Within HSE06 hybrid DFT, Na2Zn2Si2O7 [C2221] is found to have a theoretical E$_{g}$ (direct) of 5.49 eV.
FrY(CO$_{3}$)$_{2}$ [#15] was studied in HSE06 hybrid DFT, where its theoretical E$_{g}$ (direct) equals 6.03 eV, its theoretical E$_{g}$^SOC equals 6.01 eV and its theoretical smallest same-k valence-to-conduction gap with SOC equals 6.01 eV.
Within HSE06 hybrid DFT, the calcium plutonium iridium oxide CaPuIrO$_{6}$ [#163] is found to have a theoretical E$_{g}$ (direct) of 0.96 eV.
Within HSE06 hybrid DFT, the sodium europium rhodium hydride NaEuRhH$_{6}$ [#216] is found to have a theoretical E$_{g}$ (direct) of 1.49 eV.
the calcium chromium oxide CaCr$_{2}$O$_{4}$ [#51] was studied in HSE06 hybrid DFT, where its theoretical E$_{g}$ (direct) equals 4.81 eV, its calculated density equals 4.25 g/cm³ and its energy relative to the most stable decomposition products equals 11 meV per atom. As measured, CaCr2O4 (β, Pnma) has a density of 4.87 g/cm³.
NaK2RbBr4 [Cmcm] was studied in HSE06 hybrid DFT, where its theoretical E$_{g}$ (direct) equals 5.23 eV, its theoretical E$_{g}$^SOC equals 5.10 eV and its theoretical smallest same-k valence-to-conduction gap with SOC equals 5.10 eV.
the vanadium tungsten selenide VW$_{4}$Se$_{10}$ [#160] was studied in HSE06 hybrid DFT, where its theoretical E$_{g}$ (direct) equals 0.38 eV.
Within r2SCAN meta-GGA, CdGa$_{4}$ON$_{4}$ [#156] (no spin) is found to have a theoretical E$_{g}$ (direct) of 0.75 eV.
the francium antimonide Fr$_{2}$Sb$_{3}$ [#69] was studied in HSE06 hybrid DFT, where its theoretical E$_{g}$ (direct) equals 0.70 eV, its theoretical E$_{g}$^SOC equals 0.61 eV and its theoretical smallest same-k valence-to-conduction gap with SOC equals 0.63 eV.
the cesium magnesium vanadium fluoride Cs$_{2}$Mg$_{3}$VF$_{12}$ [#12] was studied in HSE06 hybrid DFT, where its theoretical E$_{g}$ (direct) equals 3.43 eV.
sodalite-type Ca$_{4}$Al$_{6}$O$_{13}$ was studied in HSE06 hybrid DFT, where its theoretical E$_{g}$ (direct) equals 5.58 eV.
Within HSE06 hybrid DFT, Li5NCl2 [R-3m] is found to have a theoretical E$_{g}$ (direct) of 3.20 eV and a theoretical E$_{g}$^SOC of 3.12 eV.
Within r2SCAN meta-GGA, KZn4Sb3O12 [R3] is found to have a theoretical E$_{g}$ (direct) of 2.67 eV and a theoretical E$_{g}$^SOC of 2.50 eV.
Within r²SCAN+rVV10, the tin sulfide SnS [#63] is found to have a theoretical E$_{g}$ (direct) of 1.31 eV and a theoretical E$_{g}$^SOC of 0.85 eV. In the lab, SnS (Pnma) shows a smallest direct gap of 1.23 eV (20 K, photoreflectance). In the lab, SnS (orthorhombic, Pnma) shows a band gap of 1.09 eV (300 K).
the cesium rubidium beryllium fluoride CsRbBeF$_{4}$ [#11] was studied in HSE06 hybrid DFT, where its theoretical E$_{g}$ (direct) equals 8.74 eV and its theoretical E$_{g}$^SOC equals 8.71 eV.
Zn$_{2}$GeSiP$_{4}$ [#82] was studied in HSE06 hybrid DFT, where its theoretical E$_{g}$ (direct) equals 2.09 eV, its calculated density equals 3.76 g/cm³ and its energy relative to the most stable decomposition products equals 0 meV per atom.